Q: What does PBEsol give for AgYZn4 (P6/mmm)?
A: The volume is 17.0 Å³ per atom.

Task: estimate the r2SCAN result for CaGa2B2O7 (Cmcm).
Answer: volume 11.0 Å³ per atom

Q: What does r2SCAN give for AgAuV2S4 (P-3m1)?
A: The volume is 17.3 Å³ per atom.

Q: What does HSE06 give for Li6Hf2Zr5TiNi8In6Pb2 (Cm)?
A: The volume is 16.2 Å³ per atom.

Task: estimate the r2SCAN result for SrMgZn2Ge2 (P-3m1) (-0.8% biaxial strain parallel to (0001)).
Answer: volume 20.6 Å³ per atom

Q: What does r2SCAN give for MgCoAlGeO6 (R-3)?
A: The volume is 9.0 Å³ per atom.

Q: What does r²SCAN+U give for Li2Mo(PO4)2 (Cc)?
A: The volume is 12.9 Å³ per atom.

Task: estimate the r2SCAN result for BaN2 (barium pernitride) (C2/c).
Answer: volume 18.6 Å³ per atom
Measurements on BaN2 (C2/c) find a volume of 18.39 Å³/atom (295 K, diffraction).

Task: estimate the r2SCAN result for ZnGaCr4Se8 (F-43m).
Answer: volume 21.3 Å³ per atom

Q: What does r²SCAN+U give for NaCu2SnF8 (Cmmm)?
A: The volume is 13.3 Å³ per atom.

Task: estimate the r2SCAN result for UHf3C4 (R-3m).
Answer: volume 13.2 Å³ per atom

Task: estimate the r2SCAN result for Mg3RhAl3Ge2 (P-62m).
Answer: volume 17.3 Å³ per atom

Task: estimate the r²SCAN+rVV10 result for Mo2NbTe6 (C2/m).
Answer: volume 26.7 Å³ per atom

Task: estimate the optB88-vdW result for L12 MnNi3 (Pm-3m) (-1.6% biaxial strain in the (001) plane).
Answer: volume 11.1 Å³ per atom
When unstrained MnNi3 (Pm-3m) is measured, the volume is 11.60 Å³/atom (diffraction).

Task: estimate the optB88-vdW result for pyrite-type GeN2 (Pa-3).
Answer: volume 9.1 Å³ per atom

Q: What does r²SCAN+U give for FeCrO3 (R-3)?
A: The volume is 9.9 Å³ per atom.

Q: What does rev-vdW-DF2 give for Ca3Ag2Sn2P4 (P-3m1)?
A: The volume is 23.5 Å³ per atom.

Task: estimate the r²SCAN+rVV10 result for Fr2LiCmI6 (Fm-3m).
Answer: volume 43.0 Å³ per atom

Task: estimate the vdW-DF2 result for Si2STe2Se (Cm).
Answer: volume 34.9 Å³ per atom

Q: What does PET-OMat-S+D3(BJ) (machine-learned potential) give for SrCa2O3 (P-3m1)?
A: The volume is 14.8 Å³ per atom.

Task: estimate the HSE06 result for Sc2AgCu2 (I4/mmm).
Answer: volume 17.3 Å³ per atom

Task: estimate the HSE06 result for Si5C (P-6m2) (-2% axial strain in the [1-100] direction).
Answer: volume 16.4 Å³ per atom

Q: What does rVV10 give for C16H16N2S4 (P-1)?
A: The volume is 10.6 Å³ per atom.

Task: estimate the r2SCAN result for LiCuZn6 (Pmm2).
Answer: volume 13.4 Å³ per atom

Task: estimate the r2SCAN result for Pt5AlGe (P4/mmm).
Answer: volume 15.5 Å³ per atom

Q: What does r²SCAN+U give for BaNiInO4 (P3)?
A: The volume is 12.9 Å³ per atom.

Q: What does PBEsol give for Ti2CoRhCu2 (C2/m) (superlattice, 2/2 stacking)?
A: The volume is 12.9 Å³ per atom.

Task: estimate the r2SCAN result for SrS3 (strontium trisulfide) (Aea2).
Answer: volume 25.2 Å³ per atom

Task: estimate the r2SCAN result for a random alloy of Cu2HgGe0.133Sn0.867S4 (I-42m).
Answer: volume 21.1 Å³ per atom

Q: What does r2SCAN give for CaPdO3 (P6_322)?
A: The volume is 13.5 Å³ per atom.

Q: What does r²SCAN+U give for Fe4O3F5 (Pc)?
A: The volume is 11.2 Å³ per atom.

Task: estimate the r2SCAN result for LaPdAl (Pnma).
Answer: volume 22.0 Å³ per atom